Calculated properties

The 99Ru Mössbauer spectrum of RuAgZn2 (P4/mmm) was studied in DFT-r2SCAN, where its isomer shift (IS) at the Ru site relative to Ru metal equals -0.71 mm/s, its e²qQ for Ru equals -0.03 mm/s, its electric field gradient V<sub>zz</sub> at Ru equals -0.34 ×10²¹ V/m² and its η<sub>Q</sub>(Ru) equals 0.00.
Ga<sub>2</sub>MgPtSr (Imm2) was studied in DFT-r2SCAN, where its second-order elastic constant C<sub>11</sub> equals 91.4 GPa, its second-order elastic constant C<sub>12</sub> equals 39.8 GPa, its second-order elastic constant C<sub>13</sub> equals 49.8 GPa, its second-order elastic constant C<sub>22</sub> equals 99.1 GPa, its second-order elastic constant C<sub>23</sub> equals 65.9 GPa and its second-order elastic constant C<sub>33</sub> equals 99.5 GPa.
Within r2SCAN and r2SCAN+rVV10, CdS (R3m) (remark: signs depend on the cell's orientation) is found to have a linear electrooptic coefficient r33 (ionic term) of -1.33 pm/V, a linear electrooptic coefficient r13 (ionic term) of 0.66 pm/V, a linear electrooptic coefficient r51 (ionic term) of 0.64 pm/V and a linear electrooptic coefficient r22 (ionic term) of 0.46 pm/V.
Experiment gives Nd3Si2S8I (C2/c) a volume of 23.49 Å³/atom (diffraction). Nd3Si2S8I (C2/c) was studied in DFT-r2SCAN, where its V/N equals 24 Å^3/atom.
Within r2SCAN+rVV10, Sr2GeAs2 (P21/c) is found to have a density-of-states mass of conduction electrons of 1.0 m_0, an effective conduction band density of states (300 K) of 2.6e+19 cm^-3, an energy difference between the first and second conduction bands of 0.21 eV, a valence-band hole effective mass of 1.2 m_0, a valence-band density-of-states effective mass of 2.0 m_0 and an effective density of states in the valence band at room temperature of 6.8e+19 cm^-3.
Within HSE06+D3, Br3F (Cmc21) is found to have a computed E<sub>g</sub> (direct) of 3.133 eV.
Within DFT-r2SCAN, a Bi/BAs(001) Schottky junction is found to have a γ<sub>int</sub> of 0.666 J m-2.
CoReTi<sub>4</sub> (Cmmm) was studied in DFT-HSE06, where its Debye temperature (elastic) equals 443.0 K.
Within DFT-r2SCAN, C<sub>3</sub>Cr<sub>2</sub>Ga<sub>3</sub>Ti<sub>4</sub> (C2/c) is found to have an electric field gradient V<sub>zz</sub> at Cr of 0.67 ×10²¹ V/m², a η<sub>Q</sub>(Cr) of 0.26, a magnitude of the Cr quadrupole coupling constant of 2.42 MHz and a highest Cr NQR frequency of 1.22 MHz.
Within r2SCAN+U, Cl<sub>6</sub>InPuSn (P4<sub>2</sub>nm) is found to have a Pu atomic magnetic moment μ(Pu) of 4.73 μB.
Within DFT-r2SCAN, AuBaGeSi<sub>2</sub>Sr (Fmmm) is found to have a worst-axis resistivity scaling figure of merit ρ<sub>0</sub> × λ of 193 ×10⁻¹⁶ Ω m².
Within DFT-r2SCAN, Cu<sub>2</sub>NiS<sub>4</sub>Si (Fmm2) (at 300 K) is found to have a phonon thermal conductivity (κ<sub>ph</sub>) of 7.3 W/(m K), a lattice thermal conductivity κ<sub>pure</sub> of isotopically pure material of 7.3 W/(m K), a polycrystalline lattice thermal conductivity (100 nm grain size) of 3.4 W/(m K), a phononic thermal diffusivity of 3.5 mm²/s, a C<sub>V</sub>/V of 2.09 MJ/(m³ K) and a C<sub>v</sub>-weighted anharmonic phonon linewidth as % of frequency of 2.1.
F<sub>8</sub>NaYZn<sub>2</sub> (I422) was studied in AFQMC on the volume (with the RPA's size correction), where its B<sub>AFQMC</sub> equals 63.2 GPa, its AFQMC atomic volume equals 12.14 Å^3/atom and its relative AFQMC correction to the equilibrium volume equals -1.0 %.
Within DFT-r2SCAN, CuIn<sub>2</sub>O<sub>6</sub>Sb (R3) is found to have a real part ε<sub>1</sub> of the complex permittivity for 633 nm light of 3.7 and an imaginary part of the dielectric function at 633 nm of 0.80.
TaTe<sub>8</sub>Ti<sub>3</sub> (R-3m) was studied in r2SCAN+rVV10, where its magnitude of the Ta quadrupole coupling constant equals 1297 MHz and its highest Ta NQR frequency equals 278 MHz.
CdCu<sub>18</sub>P<sub>18</sub>Sr<sub>17</sub> (P-3m1) was studied in DFT-HSE06, where its density ρ equals 4.91 g/cm3 and its decomposition energy ΔE<sub>d</sub> (compound minus competing phases) equals 17 meV/atom.
Ga<sub>2</sub>H<sub>3</sub>O<sub>9</sub>P<sub>3</sub> (P6<sub>3</sub>/m) was studied in DFT-r2SCAN, where its maximum phonon frequency equals 2541 cm^-1, its average phonon wavenumber equals 663 cm^-1, its Debye temperature θ<sub>D</sub> from the average phonon frequency equals 1272 K, its largest gap in the vibrational density of states (VDOS) equals 1249 cm^-1, its ZPE equals 123.3 meV/atom and its c<sub>v</sub> at 298 K equals 0.639 kJ/(kg K).
AsTe glass was studied in r2SCAN+rVV10 (remark: a learned potential made the glass; its conductivities tend to be high), where its glass-limit thermal conductivity at room temperature from Cahill's formula equals 0.26 W/(m K), its high-temperature minimum thermal conductivity (Cahill model) equals 0.26 W/(m K), its v<sub>L</sub> equals 2.24 km s⁻¹ and its transverse sound velocity equals 1.20 km s⁻¹.
Br<sub>4</sub>CaTl<sub>2</sub> (Pbam) was studied in r2SCAN+rVV10, where its average QTAIM charge of Tl equals 0.69 e, its average QTAIM charge of Ca equals 1.56 e and its average QTAIM charge of Br equals -0.74 e.
GeSe<sub>3</sub>TeZr (Cmc2<sub>1</sub>) was studied in r2SCAN+rVV10, where its enthalpy of formation equals -0.9 eV/atom.
Within r2SCAN+U+rVV10, AgBr<sub>6</sub>CsV (C2) is found to have an energy above the convex hull of 89 meV/atom and a density ρ of 3.95 g/cm3.
Within DFT-r2SCAN, AlLaSiZn<sub>2</sub> (Imm2) is found to have a lightness (L*) of 78, a redness (a*) of 2, a CIE 1976 b* coordinate of -3 and a C* (CIELAB color) of 3.
F incorporated on the Se sublattice (FSe) in AlSe<sub>3</sub>Si (P-31m) was studied in r2SCAN+rVV10 with HSE06 band edges (remark: further charges may be stable), where its transition level (−1/+1) above E<sub>v</sub> equals 1.34 eV and its transition level (−1/+1) below E<sub>c</sub> equals 1.17 eV.
BaKSb (P6<sub>3</sub>/mmc) was studied in DFT-PBEsol, where its bulk modulus B equals 25 GPa.
The (001) surface of Pd5SnP (P4/mmm) (ending in PdSn over 2 Pd) was studied in DFT-r2SCAN, where its electron work function equals 4.4 eV.
Ga<sub>2</sub>PtSiSr (I4mm) (on the lattice of SrPtAl2Si) was studied in r2SCAN+rVV10, where its computed E<sub>gap</sub> equals 0.0 eV.
Within DFT-r2SCAN, Nb<sub>3</sub>P (P4<sub>2</sub>/n) is found to have an electric field gradient V<sub>zz</sub> at P of 2.12 ×10²¹ V/m² and a η<sub>Q</sub>(P) of 0.60.
Ac<sub>2</sub>S<sub>3</sub> (I-42d) was studied in DFT-HSE06, where its enthalpy of formation equals -2.4 eV/atom.
The neutral La self-interstitial (La<sub>i</sub>) in AtLaS (R-3m) (24-atom cell, from the pure elements) was studied in DFT (LDA) (remark: doubtful: it includes the strain energy of another functional's geometry), where its E<sub>form</sub> equals 0.7 eV.
Within DFT-r2SCAN, zircon-type O<sub>4</sub>PTb (at 600 K) is found to have a phonon thermal conductivity (κ<sub>ph</sub>) of 7.6 W/(m K), a lattice thermal conductivity κ<sub>pure</sub> of isotopically pure material of 7.6 W/(m K), a polycrystalline lattice thermal conductivity (100 nm grain size) of 5.3 W/(m K), a phononic thermal diffusivity of 2.6 mm²/s, a C<sub>V</sub>/V of 2.98 MJ/(m³ K) and a C<sub>v</sub>-weighted anharmonic phonon linewidth as % of frequency of 2.2.
Within r2SCAN+rVV10, GeN<sub>4</sub>Sr<sub>4</sub> (C2/c) is found to have an enthalpy of formation of -0.8 eV/atom.
Within r2SCAN+SOC, MgN<sub>2</sub>Zr (Pnma) is found to have an intrinsic S at T = 900 K (DOS scattering model) of 377 μV/K.